* FeSiO3 (C2/c): r2SCAN+U Pugh's ductility index (B/G) 2.08, speed of sound (longitudinal) 5.89 km/s, S-wave velocity V<sub>S</sub> 3.19 km/s, average speed of sound 3.56 km/s, Debye temperature 474 K, κ<sub>min</sub> 1.4 W/m-K; vs lab value: FeSiO3 (Pbca): longitudinal speed of sound = 6.524 km/s (295 K, Voigt-Reuss-Hill average of measured elastic constants), mean speed of sound = 4.026 km/s (measured elastic constants), Debye temperature = 540 K (single crystal, from elastic constants, mean sound speed from measured single-crystal elastic constants); FeSiO3 (orthoferrosilite, Pbca): transverse speed of sound = 3.72 km/s (298 K, Voigt-Reuss-Hill average)